Calculated properties

| formula | symmetry | system | expt. | theory | remark | result |
|---|---|---|---|---|---|---|
| magnesium-doped InP with a dopant concentration of 10^18 cm⁻³, grown at 1000 °C and anion share 0.7 | - | - | - | VASP (PBEsol with hybrid band edges) | - | log₁₀ of the free-hole density n_h in cm⁻³ 17.89; acceptor ionization energy E_A 0.0331 eV; common logarithm of the compensating charge per cubic centimetre 16.78; solid solubility as log10(atoms/cm³) 19.05; solute supersaturation Δμ -0.317 eV |
| B7C9La4 | Imm2 | - | - | DFT (PBE) | - | mass density 5.33 g/cm^3; energy above the lowest-energy combination of other phases 39 meV/atom; crystal binding energy relative to isolated atoms 6.93 eV/atom; DOS(E_F) 0.22 per eV per atom |
| Br2O2Rb4 | I4/mmm | - | - | r2SCAN+rVV10 | - | E_form -1.57 eV/atom |
| Fe2N3Sr | Cc | - | - | r2SCAN meta-GGA | - | E_form -0.30 eV/atom |
| CrNa2Te2 | Immm | - | - | r2SCAN meta-GGA | - | mass density 3.45 g/cm^3; energy above the lowest-energy combination of other phases 132 meV/atom; crystal binding energy relative to isolated atoms 2.76 eV/atom |
| CuF6MnRb2 | I4/mmm | - | - | r2SCAN+U | - | largest local moment 4.20 Bohr magnetons; volume magnetization μ_0M 0.47 T |
| Fr2PdBr4 | P4/mmm | - | - | r2SCAN+rVV10 | - | volume per atom 42.9 Å^3/atom |
| CaLiSb | Pnma | - | - | r2SCANh | - | theoretical smallest direct band-gap energy E_g,dir 1.42 eV; mass density 3.81 g/cm^3; energy above the lowest-energy combination of other phases -86 meV/atom |
| B3 AlAs | - | -1.6% biaxial strain parallel to (110) | unstrained AlAs (F-43m): electron mass = 0.71 m_e (density-of-states, X minimum) | DFT (PBEsol) | doubtful: the result may have an error that comes from the set-up or the analysis | conduction-band effective mass 0.32 m_e |
| ordered ZnS0.5Te0.5 | R3m | under uniaxial strain of -1% in the [0001] direction | - | DFT-LDA | - | conduction-band effective mass 0.12 m_e |
| Br4InLi2Rb | Amm2 | - | - | r2SCAN+rVV10 | - | magnetization M 0.00 μB/atom |
| Al2F7Tl | Pmma | - | - | r2SCAN+rVV10 | - | mass density 4.73 g/cm^3; energy above the lowest-energy combination of other phases 27 meV/atom; crystal binding energy relative to isolated atoms 5.12 eV/atom |
| hcp Re | P63/mmc | - | C13 = 195.9 GPa (hexagonal, single crystal, 293 K, ultrasonic), C33 = 717 GPa (hexagonal, single crystal, 293 K, ultrasonic), C44 = 168.5 GPa (hexagonal, single crystal, 293 K, ultrasonic), Poisson's ratio = 0.26 (hexagonal, polycrystal, derived from measured elastic moduli), longitudinal speed of sound = 5.3 km/s (polycrystal), transverse speed of sound = 2.89 km/s (ultrasonic) | DFT (PBEsol) | - | stiffness matrix element C13 244.1 GPa; stiffness matrix element C33 714.1 GPa; stiffness matrix element C44 171.3 GPa; ν_H 0.301; isotropic aggregate V_P 5.523 km/s; polycrystalline shear wave velocity 2.948 km/s |
| GdP4Ru4Sr | P4/mmm | - | - | r2SCAN meta-GGA | - | E_form -1.06 eV/atom |
| Mo2PtRh | P4mm | - | - | DFT (PBEsol) | without LO-TO splitting | highest Γ-point phonon frequency 270 cm⁻¹ |
| FeMnO4Sr2 | I-42m | - | - | r2SCAN+U+rVV10 | - | largest local moment 3.95 Bohr magnetons; volume magnetization μ_0M 0.00 T; lowest energy among non-FM spin configurations, referenced to FM -67 meV per magnetic atom |
| Li4N4NbSc | P2/m | - | - | DFT (PBE) | - | directionally averaged hole effective mass (harmonic mean) 0.490 m_e |
| WAlN2 | P3m1 | - | - | optB86b-vdW | - | N(E) within ~0.2 eV of E_F 0.680 states/eV per atom; mean carrier speed at the Fermi energy 2.400 10⁵ m/s |
| N2OSi2 | Cmc21 | - | volume = 11.76 Å³/atom (diffraction) | PET-OMat-S (machine-learned potential) | - | volume per atom 12.2 Å^3/atom |
| PdS | P42/mmc | - | PdS (P42/m): formation enthalpy = -75 kJ/mol (298 K, thermochemical tables) | SCAN | - | E_form -0.51 eV/atom |
| fcc Cs | - | - | Cs (Im-3m): density = 1.87 g/cm³ (given as relative density), cohesive energy = 18.8 kcal/mol (at 0 K) | r2SCAN meta-GGA | - | mass density 1.77 g/cm^3; energy above the lowest-energy combination of other phases 2 meV/atom; crystal binding energy relative to isolated atoms 0.68 eV/atom |
| tetragonal TlS | I4/mcm | - | density = 7.62 g/cm³ (tetragonal) | r2SCAN meta-GGA | - | mass density 7.34 g/cm^3; energy above the lowest-energy combination of other phases 11 meV/atom; crystal binding energy relative to isolated atoms 2.84 eV/atom |
| NdO3Sm | Cm | - | - | r2SCAN meta-GGA | - | volume per atom 15.4 Å^3/atom |
| AuGa2La | Cmcm | - | - | r2SCAN+rVV10 | - | E_form -0.79 eV/atom |
| Ag2Cl6Ir | R-3 | - | - | r2SCAN meta-GGA | - | transparency bandwidth above the lowest plasmon energy 0.00 eV; spectral bandwidth of optical hyperbolicity 0.00 eV; chroma √(a*² + b*²) 7; color coordinate L* 43; a* (+ red, − green) -2; b* -7 |
| Cl4HN | P-1 | - | - | r2SCAN+rVV10 | - | mass density 2.02 g/cm^3; energy above the lowest-energy combination of other phases 316 meV/atom; crystal binding energy relative to isolated atoms 2.07 eV/atom |
| K2Be5C3N8 | Pmm2 | compare: mixture | - | RPBE | - | V_0 (RPBE) 14.75 Å^3/atom; formation energy computed using the RPBE functional -0.548 eV/atom |
| BaCuGa3 | I4mm | - | - | r2SCAN+rVV10 | - | mass density 6.51 g/cm^3; energy above the lowest-energy combination of other phases 49 meV/atom; crystal binding energy relative to isolated atoms 3.49 eV/atom; DOS(E_F) 0.40 per eV per atom |
| Li3AgCl4 | Pm-3m | - | - | r2SCAN+D3(BJ) | - | directionally averaged hole effective mass (harmonic mean) 0.574 m_e; excess enthalpy over a mechanical mixture of Fm-3m AgCl and Fm-3m LiCl 42.31 meV/atom |
| GeH6K2Sn | R3m | - | - | r2SCAN+rVV10 | - | mass density 2.54 g/cm^3; energy above the lowest-energy combination of other phases 90 meV/atom; crystal binding energy relative to isolated atoms 2.43 eV/atom |
| BiF3 | Fm-3m | - | volume = 12.09 Å³/atom (295 K, diffraction) | r2SCAN meta-GGA | - | volume per atom 11.6 Å^3/atom |
| cubic antiperovskite BiNSr3 | - | - | - | DFT (PBEsol) | - | volume per atom 27.8 Å^3/atom |